Simulation summary

[r²SCAN] TiNiRuIr [No. 47]: energy of formation = -0.51 eV per atom
[r²SCAN] PrPt4In [No. 216]: energy of formation = -0.86 eV per atom
[BEEF-vdW, with its ensemble's spread] wüstite (iron(II) oxide): energy of formation = -0.92 eV per atom [observed: formation enthalpy = -272 kJ/mol (powder, tabulated thermochemical value)]
[r²SCAN+rVV10] Ag3PTe4 [No. 31]: energy of formation = 0.04 eV per atom